| formula | symmetry | system | theory | remark | result | expt. |
|---|---|---|---|---|---|---|
| KBaMoF6 | P-31c | - | r²SCAN+U | - | local magnetic moment on Mo 1.74 Bohr magnetons; local magnetic moment on F 0.03 Bohr magnetons | - |
| AlCuMo2Ru4 | R-3m | neutral molybdenum on the ruthenium site (8-fold site), supercell size: 32 atoms | HSE12 | - | DOS within ~0.4 eV of EF 0.232 states/eV per atom | - |
| Li3CaMnN3 | R-3 | - | HSE06 | - | calculated direct band gap 2.77 eV | band gap 1.19 eV (powder, diffuse reflectance) |
| HfNiAs2 | P4/nmm | - | r²SCAN | - | elastic shear modulus 61.5 GPa; E-modulus 161 GPa; Poisson's ratio ν 0.31; ρ_calc 10.1 g/cm³; bulk modulus of elasticity 145 GPa; universal anisotropy index A^U 0.16 | - |
| K4TlCl5 | I4/m | - | HSE06 | - | calculated direct band gap 5.00 eV; calculated fundamental gap including spin–orbit effects 4.48 eV; calculated minimum direct band gap with spin-orbit coupling 4.48 eV | - |
| NaCeS2 | R-3m | - | AM05 | - | maximum spin magnetic moment on a single atom 0.917 Bohr magnetons | - |
| CoCu2S8Sn3 | R-3m | - | r²SCAN | - | net magnetic moment μ 0.07 μ_B/atom | - |
| hexagonal ZnS (10-10) [4H polytype] with a wurtz-stannite Cu2MgSiSe4 (010) overlayer | - | - | r²SCAN+rVV10 | - | interfacial work of separation 0.51 J m⁻²; closest atomic contact across the interface 2.27 angstrom; interface dipole barrier -0.24 eV | - |
| MgOSc3 | Cm | - | r²SCAN | - | mean Bader atomic volume of scandium 20.4 Å^3; mean Bader atomic volume of magnesium 13.2 Å^3; mean Bader atomic volume of oxygen 13.2 Å^3 | - |
| AlCrN2Zr4 | P-6m2 | - | AM05 | doubtful | DOS within ~0.2 eV of EF 1.241 states/eV per atom | - |
| FeNi2 | I4_1/amd | - | r²SCAN | - | hyperbolic bandwidth 0.00 eV; average imaginary part of the interband relative permittivity (800–2500 nm) 27 | - |
| VFe3Si2 | C2/m | (100) surface | r²SCAN | - | surface energy σ 2.28 J m⁻² | - |
| Ag3ZrBr7 | Cm | - | r²SCAN+rVV10 | - | effective hole mass parallel to b 1.1 m0; hole effective mass at 18° from the c axis 1.4 m0; hole effective mass at 18° from the normal to the bc plane 4.6 m0 | - |
| Cs2Ag2PbBr6 | C2/m | - | r²SCAN+rVV10 | - | mean Bader atomic volume of cesium 41.6 Å^3; mean Bader atomic volume of silver 23.8 Å^3; mean Bader atomic volume of lead 25.0 Å^3; mean Bader atomic volume of bromine 40.4 Å^3 | - |
| Fd-3m Si(100) on R-3m CuRhO2(01-12) | - | - | r²SCAN+rVV10 | - | interfacial work of separation 2.48 J m⁻²; closest atomic contact across the interface 1.71 angstrom; interface dipole barrier 0.0405 eV | - |
| N2TaTi | P4/mmm | neutral missing tantalum atom, Ta-rich conditions | r²SCAN | Another defect let the crystal relax to a form that is 3 meV per atom lower, so the crystal may be unstable, though in a metal so small a gain may come from the sampling of k-points | defect formation energy without geometry optimisation 0.86 eV; ΔM_net 0.0 Bohr magnetons | - |
| tetragonal Ba4Sb2O (001) with a hexagonal Ti (0001) overlayer | - | - | r²SCAN+rVV10 | - | closest atomic contact across the interface 2.82 angstrom; interface dipole barrier 2.22 eV | - |
| B2EuO6Rb3 | Pnnm | - | r²SCAN | - | 4p orbital population per Rb atom (occupied states) 5.9; band center ε_4p − E_VBM of occupied Rb states -9.84 eV; 5d orbital population per Eu atom (occupied states) 1.3; band center ε_5d − E_VBM of occupied Eu states -3.39 eV; 4f orbital population per Eu atom (occupied states) 6.2; band center ε_4f − E_VBM of occupied Eu states -1.07 eV | - |
| C3Mo2Ti2 | C2/m | - | r²SCAN | - | C11 411 GPa; C12 144 GPa; C13 165 GPa; C22 466 GPa; C23 104 GPa; C33 393 GPa | - |
| MgCd2ZnO4 | C2/m | - | r²SCAN | - | smallest interatomic separation 2.145 angstrom | - |
| Ge2O7SrZr | C2 | holes | HSE06 with spin–orbit coupling | - | maximum PF/τ at 300 K 11 ×10¹⁰ W/(m K² s); maximum PF/τ at 600 K 17 ×10¹⁰ W/(m K² s); maximum PF/τ at 900 K 17 ×10¹⁰ W/(m K² s) | - |
| CuN4Sc2Ta | Pbca | - | r²SCAN | - | calculated Eg 1.29 eV | - |
| Zr3Co2Sn3 | Cmcm | 119Sn Mössbauer spectrum | r²SCAN | - | ⟨δ⟩ relative to CaSnO3 or SnO2 1.63 mm/s | - |
| Al4CuNiRh6 | I4/mmm | biaxial ε∥ = +1.2%, (001) plane | PBEsol | - | strain along the (001) plane normal -1.225 % | - |